Simulation summary

monoclinic YSc2O4 in Pm was studied in DFT (r2SCAN), where its volume equals 12 Å3/atom. Within DFT (r2SCAN), TiSnF6 in Fm-3m is found to have a volume of 19 Å3/atom. monoclinic HfZr2O in C2/c was studied in r2SCAN+rVV10, where its volume equals 18 Å3/atom. Within DFT (r2SCAN), beta-mercury(II) sulfide is found to have a volume of 26 Å3/atom. In experiments on it, the volume is 25.05 Å³/atom (diffraction). MnSi2 in P4/mmm was studied in TM, where its volume equals 13 Å3/atom. Within r2SCAN0, CsCl-type ScRu is found to have a volume of 16 Å3/atom. Measurements on it find a volume of 16.43 Å³/atom (diffraction). tetragonal Ni6SiS2 in I4mm was studied in DFT (r2SCAN), where its volume equals 12 Å3/atom. orthorhombic La4InN in Cmcm was studied in DFT (r2SCAN), where its volume equals 29 Å3/atom. SiC in Imm2 (-0.8% biaxial strain in the (100) plane) was studied in GFN1-xTB (tight binding), where its volume equals 11 Å3/atom. Experiment gives unstrained SiC (R3m) a volume of 10.34 Å³/atom (diffraction). orthorhombic Ti3SbN in Imma was studied in DFT (r2SCAN), where its volume equals 15 Å3/atom.